First-principles data

| crystal | symmetry | measured | method | V/N [A^3/atom] |
|---|---|---|---|---|
| HgO | P4122 | HgO (Imm2): volume 16.13 Å³/atom (diffraction) | r2SCAN+rVV10 | 16.9 |